First-principles data

Task: estimate the HSE06 result for ordered CoSb1.5As1.5 (R-3, no. 148).
Answer: calculated smallest direct gap 0.71 eV

Q: What does r2SCAN+rVV10 give for KNaRuCl6 (potassium sodium ruthenium chloride) (P-31c, no. 163)?
A: The calculated smallest direct gap is 0.52 eV.

Task: estimate the HSE06 result for Cs3Tl3PbCl8 (R-3m).
Answer: calculated smallest direct gap 4.43 eV, calculated E_gap with SO coupling 4.12 eV and calculated lowest direct bandgap including spin-orbit interaction 4.13 eV

Task: estimate the HSE06 result for Cs2Tl2IrO4 (cesium thallium iridium oxide) (C2/m, no. 12).
Answer: calculated smallest direct gap 1.93 eV

Task: estimate the HSE06 result for mixed-valence perovskite CsAuBr3.
Answer: calculated smallest direct gap 1.59 eV
In experiments on CsAuBr3 (I4/mmm), the optical gap is 1.6 eV (distorted perovskite, optical reflectivity).

Q: What does r2SCAN give for KSc2InS4 (potassium scandium indium sulfide) (P-6m2, no. 187)?
A: The calculated smallest direct gap is 2.15 eV.

Task: estimate the HSE06 result for Cs3Cd2PaO6 (cesium cadmium protactinium oxide) (P-3m1, no. 164).
Answer: calculated smallest direct gap 3.25 eV, calculated E_gap with SO coupling 2.76 eV and calculated lowest direct bandgap including spin-orbit interaction 3.25 eV

Task: estimate the HSE06 result for ordered In0.2Ga0.8Sb (I-4, no. 82).
Answer: calculated smallest direct gap 0.62 eV, calculated E_gap with SO coupling 0.37 eV, ρ 5.54 g/cm^3 and signed distance to the hull of all other phases (positive above) 7 meV atom⁻¹

Task: estimate the HSE06 result for HgCd2O3 (mercury cadmium oxide) (R-3m, no. 166).
Answer: calculated smallest direct gap 1.49 eV, calculated E_gap with SO coupling 1.34 eV and calculated lowest direct bandgap including spin-orbit interaction 1.51 eV

Task: estimate the HSE06 result for K3LaPr2Te6 (potassium lanthanum praseodymium telluride) (C2/m, no. 12) (remark: 4f levels left out).
Answer: calculated smallest direct gap 2.46 eV, calculated E_gap with SO coupling 1.72 eV and calculated lowest direct bandgap including spin-orbit interaction 2.34 eV

Task: estimate the HSE06 result for lithium hexafluoroferrate (Pna21, no. 33).
Answer: calculated smallest direct gap 6.15 eV

Task: estimate the HSE06 result for LuMoO4Cl (P-1).
Answer: calculated smallest direct gap 4.39 eV and calculated E_gap with SO coupling 4.10 eV

Task: estimate the HSE06 result for BaCeAg2Cl8 (P-1).
Answer: calculated smallest direct gap 1.36 eV, calculated E_gap with SO coupling 1.19 eV and calculated lowest direct bandgap including spin-orbit interaction 1.23 eV

Q: What does HSE06 give for InAl2Sb3 (Cc)?
A: The calculated smallest direct gap is 1.62 eV.

Q: What does HSE06 give for Ni2Mn3Fe(PO4)6 (P1, no. 1)?
A: The calculated smallest direct gap is 2.12 eV.

Task: estimate the HSE06 result for Ag2MgSiTe4 (I-42m, no. 121).
Answer: calculated smallest direct gap 1.39 eV

Task: estimate the GLLB-SC result for Pb2MnO4 (lead manganese oxide) (P-421c, no. 114) (r2SCAN-optimized structure).
Answer: calculated smallest direct gap 1.40 eV

Task: estimate the HSE06 result for C7H12AgN5S3 (P-1, no. 2).
Answer: calculated smallest direct gap 4.69 eV and calculated E_gap with SO coupling 4.56 eV

Task: estimate the HSE06 result for BaTmCo4O7 (barium thulium cobalt oxide) (P1, no. 1) (remark: 4f levels left out).
Answer: calculated smallest direct gap 1.98 eV

Q: What does r2SCAN0 give for yttrium orthoaluminate (Pnma, no. 62)?
A: The calculated smallest direct gap is 8.60 eV, the ρ is 5.44 g/cm^3 and the signed distance to the hull of all other phases (positive above) is -8 meV atom⁻¹.
Measurements on it find a density of 5.37 g/cm³ (298 K, Ce-activated).

Task: estimate the r2SCAN+U+rVV10 result for K2NiF4-type strontium orthotitanate.
Answer: calculated smallest direct gap 2.79 eV and calculated E_gap with SO coupling 2.61 eV
In experiments on it, the band gap is 3.33 eV (Ruddlesden-Popper n=1 layered perovskite, tetragonal, powder, UV-Vis diffuse reflectance).

Task: estimate the HSE06 result for Ba2CrUS6 (barium chromium uranium sulfide) (C2/m, no. 12).
Answer: calculated smallest direct gap 1.68 eV

Q: What does HSE06 give for SrMnFeP2 (strontium manganese iron phosphide) (I-4m2, no. 119)?
A: The calculated smallest direct gap is 0.60 eV.

Task: estimate the HSE06 result for C10H12N4O5 (P-1, no. 2).
Answer: calculated smallest direct gap 5.61 eV and calculated E_gap with SO coupling 5.60 eV

Task: estimate the HSE06 result for Ca5ZnO6 (calcium zinc oxide) (C2/m, no. 12).
Answer: calculated smallest direct gap 5.16 eV

Task: estimate the rVV10 result for Ba3Ta2Se9 (barium tantalum selenide) (P21/c, no. 14).
Answer: calculated smallest direct gap 1.28 eV
In experiments on it, the band gap is 1.6 eV (monoclinic Ba3TM2Se9 type, powder, 298 K, UV-vis diffuse reflectance).

Task: estimate the r2SCAN+rVV10 result for BaAl2Br8 (barium aluminum bromide) (P2/c, no. 13).
Answer: calculated smallest direct gap 4.90 eV

Task: estimate the HSE06 result for Ta3TeI3Br4 (P3m1).
Answer: calculated smallest direct gap 1.44 eV, calculated E_gap with SO coupling 1.35 eV and calculated lowest direct bandgap including spin-orbit interaction 1.37 eV

Q: What does HSE06 give for Mg10PtBi4 (I4/m)?
A: The calculated smallest direct gap is 0.65 eV, the calculated E_gap with SO coupling is 0.18 eV and the calculated lowest direct bandgap including spin-orbit interaction is 0.18 eV.

Q: What does HSE06 give for C12H7NO3 (P-1, no. 2)?
A: The calculated smallest direct gap is 2.95 eV and the calculated E_gap with SO coupling is 2.87 eV.

Q: What does HSE06 give for K4Hf2(O2)F10 (Pnnm, no. 58)?
A: The calculated smallest direct gap is 6.23 eV.

Task: estimate the HSE06 result for Ba3Si4P6 (P21/m).
Answer: calculated smallest direct gap 1.05 eV, calculated E_gap with SO coupling 1.05 eV, ρ 3.75 g/cm^3 and signed distance to the hull of all other phases (positive above) -2 meV atom⁻¹